First-principles data

1. NaZnBN₂ (I-4m2): HSE calculated bandgap 2.5 eV
2. CsLaS₂ (R-3m): HSEsol formation energy per atom -2.1 eV per atom
3. AlB2-type magnesium diboride (P6/mmm), at 10 GPa: PET-OMat-S (machine-learned potential) lowest Γ-point phonon frequency excluding acoustic modes (imaginary reported as negative) 359.2 cm^-1
4. rubidium lead fluoride (Pnma): GGA-PBE density 5.32 g/cm³, energy relative to competing phases -22 meV per atom, cohesive energy E_c 3.94 eV per atom
5. MgMoO4 (Cmcm): HSE calculated min. direct gap 5.48 eV [measured: MgMoO4 (C2/m): optical gap 4.97 eV (the energy at which the edge's Urbach tails converge, from 100 to 500 K, by optical absorption, on a single crystal)]
6. 2H-Si₀.₅Ge₀.₅, (0001) plane strained biaxially by -2.4%: GFN1-xTB (tight binding) calculated bandgap 0.4 eV [measured: Si0.5Ge0.5 (alloy, amorphous): optical gap 1.45 eV (film, hydrogenated a-Si,Ge:H, about 50 at.% Ge, glow discharge, Tauc plot)]
7. Ti₃Nb₂Cu₅ (P3m1): PET-OMat-S (machine-learned potential) lowest Γ-point phonon frequency excluding acoustic modes (imaginary reported as negative) -45.10 cm^-1
8. Th₃Si₅H (P-62m): r²SCAN net magnetic moment μ 0.0 μB per atom
9. body-centered cubic tantalum, (001) plane strained biaxially by +1%: spline MEAM (force field) atomic volume 18 Å³/atom [measured: unstrained Ta (Im-3m): volume 18.01 Å³/atom (diffraction)]
10. LiBH₃ (Pa-3): r²SCAN atomic volume 7 Å³/atom
11. scandium thiophosphate (P-1): derived from perturbation theory for the dielectric response (r2SCAN) greatest of the three principal refractive indices 2.55, largest principal value of Z*(Sc) 4.24 e
12. TaHf₂C₃ (P-3m1): PET-OMat-S (machine-learned potential) formation energy per atom -0.9 eV per atom
13. NaBF4 (I41/a): HSE calculated bandgap 10.2 eV
14. 4H-zinc sulfide, (10-10) plane strained biaxially by +1.6%: PBE+D4 calculated lowest direct bandgap 2.086 eV [measured: unstrained ZnS (4H, P63mc): band gap 3.85 eV]
15. Zr₂As₃Se (P4/nmm): r²SCAN net magnetic moment μ 0.0 μB per atom
16. KSb₂Cl₇ (Ima2): r2SCAN+rVV10 energy relative to competing phases 32 meV per atom